{"formula": "tetragonal Ni12PdSn3", "sg": "P4/mmm", "xc": "DFT (PBEsol)", "formation energy [eV/atom]": -0.15}
{"formula": "glassy Nb15.6Ta10.7Hf2.6O71.1", "xc": "r²SCAN+rVV10", "remark": "a learned potential made the glass", "harmonic heat capacity (100 K) [J/(g K)]": 0.156, "harmonic heat capacity (150 K) [J/(g K)]": 0.233, "harmonic heat capacity (200 K) [J/(g K)]": 0.292, "harmonic heat capacity (250 K) [J/(g K)]": 0.336, "harmonic heat capacity (300 K) [J/(g K)]": 0.370, "harmonic heat capacity (400 K) [J/(g K)]": 0.414}
{"formula": "tetragonal CrMo4Nb", "sg": "P4/mmm", "xc": "DFT (r2SCAN)", "field gradient Vzz (Nb) [×10²¹ V/m²]": 1.76, "field gradient's asymmetry (Nb)": 0.00, "quadrupole coupling size (Nb) [MHz]": 13.6, "highest NQR line (Nb) [MHz]": 2.27, "field gradient Vzz (Cr) [×10²¹ V/m²]": -1.95, "field gradient's asymmetry (Cr)": 0.00}
{"formula": "cubic MgRh2Y", "sg": "Fm-3m", "xc": "DFT (r2SCAN)", "states at the Fermi level per eV per atom of its element (Y 4d)": 0.35, "states at the Fermi level per eV per atom of its element (Rh 4d)": 0.40}
{"formula": "rock salt AgF", "sg": "Fm-3m", "xc": "DFT (r2SCAN)", "remark": "has imaginary modes; without LO-TO splitting", "highest zone-center phonon [cm-1]": 192, "lab value": "zone-centre TO phonon 176 cm⁻¹ (low temperature)"}
{"formula": "triclinic C28H28CuN2O8", "sg": "P-1", "xc": "r²SCAN+rVV10", "electrons per atom (filled shells, N 2p)": 3.2, "band centre from the valence band top (filled shells, N 2p) [eV]": -5.22, "electrons per atom (filled shells, H 1s)": 0.6, "band centre from the valence band top (filled shells, H 1s) [eV]": -6.08, "electrons per atom (filled shells, Cu 3d)": 9.3, "band centre from the valence band top (filled shells, Cu 3d) [eV]": -2.45}
{"formula": "rhombohedral BiCl6Li2Na", "sg": "R3", "xc": "hybrid DFT (HSE06)", "lowest optical phonon at the zone centre (negative if imaginary) [cm⁻¹]": 65.52}
{"formula": "rhombohedral AlB2LaO6", "sg": "R-3", "xc": "DFT (r2SCAN)", "rms displacement at 298 K (O, c) [Å]": 0.103, "rms displacement at 298 K (O, perpendicular to c) [Å]": 0.084}
{"formula": "orthorhombic N2Ta", "sg": "Immm", "xc": "DFT (r2SCAN)", "formation energy [eV/atom]": -0.92}
{"formula": "HfZrN2", "sg": "Pmmn", "xc": "MACE-MPA-0 (machine-learned potential)", "lowest optical phonon at the zone centre (negative if imaginary) [cm⁻¹]": 130.4}
{"formula": "α-PbO2-type SnO2", "sg": "Pbcn", "case": "+1.2% uniaxial strain along [001]", "xc": "DFT (PBEsol)", "calculated band gap [eV]": 1.12, "lab value": "SnO2 (Pbcn): band gap 3.74 eV (film, optical transmission)"}
{"formula": "tetragonal Ge3LaOs", "sg": "I4mm", "case": "(100) face, 8.8 Å film", "xc": "hybrid DFT (HSE06)", "remark": "doubtful", "density of states within about 0.2 eV of the Fermi level [states/eV per atom]": 0.354}
{"formula": "amorphous SrTiO3", "case": "In on Ti's site", "xc": "hybrid DFT (HSE06)", "remark": "this method failed its lab check; a learned potential made the glass; the carrier often lies away from the defect", "standard deviation over sites of the transition level above valence band (-1/-2) [eV]": 0.32}
{"formula": "monoclinic IrNiY2", "sg": "P2_1/m", "xc": "hybrid DFT (HSE06)", "remark": "doubtful: it includes the strain energy of another functional's geometry", "formation energy [eV/atom]": -0.70}
{"formula": "monoclinic HfNaSe4V", "sg": "Cm", "xc": "r²SCAN+rVV10", "electron effective mass [m_e]": 1.10}
{"formula": "hexagonal Ge3LaV", "sg": "P6_3/mmc", "xc": "DFT (r2SCAN)", "shear modulus [GPa]": 68, "Young's modulus [GPa]": 162}
{"formula": "La2Rh3Ge", "sg": "R-3m", "xc": "DFT (r2SCAN)", "permittivity at 633 nm (ε1)": -0.05, "permittivity at 633 nm (ε2)": 22}
{"formula": "monoclinic Ag2Cr2O7", "sg": "C2/m", "xc": "DFT (r2SCAN)", "mean phonon frequency (Ag) [cm-1]": 87, "mean phonon frequency (Cr) [cm-1]": 426, "mean phonon frequency (O) [cm-1]": 407}
{"formula": "Sb5O7I", "sg": "P-62c", "xc": "r²SCAN+rVV10", "energy above hull [meV/atom]": 11, "cohesive energy [eV/atom]": 4.06, "density [g/cm³]": 5.62, "formation energy with spin-orbit coupling [eV/atom]": -1.325, "lab value": "Sb5O7I (phase not stated): density 5.55 g/cm³"}
{"formula": "tetragonal AsHSrZn", "sg": "P4/nmm", "xc": "hybrid DFT (HSE06)", "calculated least direct gap [eV]": 1.38, "calculated band gap with spin-orbit coupling [eV]": 1.30}
{"formula": "hexagonal SbSn5", "sg": "P6/mmm", "xc": "DFT (r2SCAN)", "electrons per atom (filled shells, Sb 5p)": 3.2, "band centre from the Fermi level (filled shells, Sb 5p) [eV]": -3.12}
{"formula": "monoclinic Mo3V2W2", "sg": "C2/m", "xc": "PET-OMAD-S (machine-learned potential)", "formation energy [eV/atom]": -0.09}
{"formula": "YScSe2", "sg": "P4/mmm", "xc": "hybrid DFT (HSE06)", "density of states within about 0.2 eV of the Fermi level [states/eV per atom]": 0.479, "mean Fermi velocity [10⁵ m/s]": 7.716, "shear modulus (Hill average) [GPa]": 35.07, "Young's modulus (Hill average) [GPa]": 92.66, "elastic constant C11 [GPa]": 132.5, "elastic constant C12 [GPa]": 100.8}
{"formula": "Ti2Cr2AlC3", "sg": "P63/mmc", "xc": "DFT (r2SCAN)", "volume [Å³/atom]": 11.0}
{"formula": "Sr2PdAuGa4", "sg": "Amm2", "xc": "DFT (r2SCAN)", "states at the Fermi level [per eV per atom]": 0.39}
{"formula": "tetragonal BPd2RuY", "sg": "P4/mmm", "case": "99Ru Mössbauer spectroscopy", "xc": "DFT (r2SCAN)", "isomer shift against Ru metal (Ru) [mm/s]": -0.44, "quadrupole coupling (Ru) [mm/s]": -0.37, "field gradient Vzz (Ru) [×10²¹ V/m²]": -4.79, "field gradient's asymmetry (Ru)": 0.00}
{"formula": "Ge2SeS", "sg": "P21/m", "xc": "HSE06 + SOC", "undoped carriers of each sign (900 K) [per cm³]": 1.7e+16}
{"formula": "GaAlBi2", "sg": "Aem2", "xc": "MACE-MPA-0 (machine-learned potential)", "transverse speed of sound in a polycrystal [km/s]": 1.670, "elastic Debye temperature [K]": 174.0}
{"formula": "orthorhombic Ba2Bi6O27SrTa6", "sg": "Immm", "xc": "r²SCAN shifted to the HSE06 gap + SOC", "refractive index at long wavelengths": 2.28, "electronic permittivity": 5.22, "refractive index at 589 nm": 2.37, "birefringence at long wavelengths": 0.069, "birefringence at 589 nm": 0.077, "Abbe number": 21}
{"formula": "orthorhombic AuS5Sr2U", "sg": "Cmc2_1", "xc": "DFT (r2SCAN)", "states at the Fermi level per eV per atom of its element (Sr 4d)": 0.034, "states at the Fermi level per eV per atom of its element (Au 5d)": 0.38, "states at the Fermi level per eV per atom of its element (U 6d)": 0.11, "states at the Fermi level per eV per atom of its element (U 5f)": 1.57, "states at the Fermi level per eV per atom of its element (S 3p)": 0.15}
{"formula": "trigonal Al2Hf2Ni3Rh", "sg": "P3m1", "xc": "optPBE-vdW", "remark": "doubtful: it includes the strain energy of another functional's geometry", "formation energy [eV/atom]": -0.70}
{"formula": "rhombohedral GeI8Rb3Tl3", "sg": "R-3m", "xc": "r²SCAN+rVV10", "calculated band gap [eV]": 3.01}